With HSE06+SOC, we obtain for SiTe (space group Cmc21) a ni at 600 K of 1.1e+16 cm⁻³ and a ni at 900 K of 4.1e+17 cm⁻³.

Measurements on SbSBr (Pnma) find a volume of 26.01 Å³/atom (diffraction). With vdW-DF-cx, we obtain for SbSBr (space group Pnma, No. 62) an atomic volume of 26 Å³/atom.